DFT results

Formula, Space group, System, Method, Remark, Result, experimental value
SrCaPd2As2, P-3m1, -, DFT (r2SCAN), -, resistivity–mean free path product along the worst axis 60.8 ×10⁻¹⁶ Ω m², -
cubic LuMn6Se8, "Fm-3m, #225", +1% uniaxial strain parallel to [111], DFT (r2SCAN), not the ground state, computed band gap 0.00 eV, -
trigonal VTi2Si2C5, "P3m1, #156", -, MACE-MPA-0 (machine-learned potential), -, formation energy from the elements -0.09 eV atom⁻¹, -
rhombohedral In6AlP6Sb, "R3m, #160", "neutral vacancy on the P sublattice (site 3 of 6), 42-atom supercell", hybrid DFT (HSE06), doubtful, total magnetization of the cell 0.500 μ_B; highest spin moment of any atom 0.076 μ_B, -
tetragonal Pd7BiP2, "I4/mmm, #139", -, DFT (r2SCAN), -, plasma energy 4.20 eV; rms electron group velocity at EF 4.74 ×10⁵ m/s; bulk resistivity × electron mean free path 14.3 ×10⁻¹⁶ Ω m²; minimum plasma energy ħω_p 1.63 eV; highest plasma frequency ωp in any direction 5.01 eV; ρλ product along the best axis 10.0 ×10⁻¹⁶ Ω m², -
trigonal HfWTiN3, "P-3m1, #164", -, hybrid DFT (HSE06), -, computed band gap 0.00 eV, -
(111) cubic Pt2CdSb surface, "Fm-3m, #225", -, r2SCAN+rVV10, -, γ_surf 0.72 J m-2, -
altaite (lead telluride), -, -, r2SCAN+rVV10, -, formation energy from the elements -0.49 eV atom⁻¹, formation enthalpy -70.6 kJ/mol (at 298 K)
HfS3, P21/m, -, HSE06+D3(BJ), -, electron effective mass m* 0.58 mₑ, -
VSe2H, -, "sheet, two layers, turned 180°, Se over H", r2SCAN+D3(BJ), -, bilayer E_bind per unit area 0.416 J m-2, -
MgScNO, P4/mmm, at 10 GPa, DFT (r2SCAN), -, length of lattice vector a 3.065 angstrom; length of lattice vector c 4.303 angstrom; crystal density 4.077 g cm⁻³; average nearest-neighbor distance 2.151 angstrom; smallest first-neighbour distance of magnesium 2.151 angstrom; longest Mg bond length in the first coordination shell 2.168 angstrom, -
tetragonal Mg2Cd2ZnS5, "I-4m2, #119", -, PET-MAD-S 1.6 (machine-learned potential), -, "wavenumber of the lowest-lying optical phonon at the Brillouin zone centre (negative if imaginary) 44.31 cm⁻¹; average lattice thermal conductivity at room temperature 8.160 W/(m K); κL (⊥ c, 300 K) 9.725 W/(m K); lattice thermal conductivity (κxx + κyy + κzz)/3 at room temperature with one isotope per element 8.431 W/(m K)", -
orthorhombic Cu2ZnSiSe2Te2, "Fmm2, #42", -, LDA (VWN), -, computed band gap 0.00 eV, -
tetragonal SrZnSbF, "P4/nmm, #129", -, r2SCAN with spin–orbit coupling, "The undoped crystal's own electrons and holes change the coefficient by 10 μV/K or more up to 10¹⁹ per cm³ at 300 K, up to 10²⁰ at 600 K and up to 10²⁰ at 900 K, and the second set's often at heavier doping and lower temperature too. Those values, of which some even have their sign reversed, hang on the gap, and on giving electrons and holes the same relaxation time. r2SCAN usually makes a gap too narrow. HSE06 gives these bands a gap of 0.35 eV", undoped Seebeck coefficient at room temperature in the density-of-states scattering model -107 μV K⁻¹; undoped Seebeck coefficient at 600 K in the density-of-states scattering model -113 μV K⁻¹; undoped Seebeck coefficient at 900 K in the density-of-states scattering model -106 μV K⁻¹, -
monoclinic zirconium dioxide, "P2_1/c, #14", oxygen divacancy, PBE0, -, ε(+4/+3) − Ev 3.70 eV; ε(+3/+2) − Ev 3.91 eV; ε(+2/+1) − Ev 4.13 eV; ε(+1/0) − Ev 4.43 eV; ε(0/-1) − Ev 5.14 eV; ε(-1/-2) − Ev 5.42 eV, -
rhombohedral In4Ga3Sb3As4, "R3m, #160", -, DFT (r2SCAN), without LO-TO splitting, highest optical phonon frequency at Γ 254 cm⁻¹, -
orthorhombic Nb6VW, "Amm2, #38", -, DFT (r2SCAN), -, computed band gap including spin-orbit coupling 0.00 eV, -
monoclinic CaYAu6, "C2/m, #12", -, DFT (r2SCAN), -, DOS at the Fermi level 0.35 per eV per atom, -
tetragonal Rb2BaOsO4, "I-4, #82", -, DFT (r2SCAN), -, Vzz at the Ba nucleus 1.45 ×10²¹ V/m²; asymmetry parameter η of the Ba EFG tensor 0.00; magnitude of CQ(Ba) 8.28 MHz; highest nuclear quadrupole resonance frequency of barium 4.14 MHz; Vzz at the O nucleus -1.47 ×10²¹ V/m², -
orthorhombic Na2Tl, "C222_1, #20", -, DFT (r2SCAN), -, plasma energy 1.03 eV; rms electron group velocity at EF 3.18 ×10⁵ m/s; bulk resistivity × electron mean free path 163 ×10⁻¹⁶ Ω m²; minimum plasma energy ħω_p 0.92 eV; highest plasma frequency ωp in any direction 1.15 eV; ρλ product along the best axis 146 ×10⁻¹⁶ Ω m², -
orthorhombic CaAl, "Pbcm, #57", -, DFT (r2SCAN), -, "optical dielectric constant (real part, 633 nm) -6.0; optical dielectric constant (imaginary part, 633 nm) 17", -
trigonal Ga6N2P3As, "P3m1, #156", biaxially strained by +3% in the (0001) plane, HISS, -, "near-Fermi-level density of states (DOS, window half-width ≈ 0.4 eV) 0.021 states/eV per atom; elastic strain energy 21.75 meV atom⁻¹; mean in-plane normal stress in the tension-positive convention 6.401 GPa", -
triclinic C11H14ClN3O2S, "P-1, #2", -, r2SCAN+rVV10, -, average Bader charge of C 0.34 e; average Bader charge of H 0.18 e; average Bader charge of O -1.25 e; average Bader charge of N -1.31 e; average Bader charge of S 0.36 e; average Bader charge of Cl -0.25 e, -
rhombohedral Nb2Mn3Si, "R-3m, #166", -, MACE-MPA-0 (machine-learned potential), -, wavenumber of the lowest-lying optical phonon at the Brillouin zone centre (negative if imaginary) 97.63 cm⁻¹, -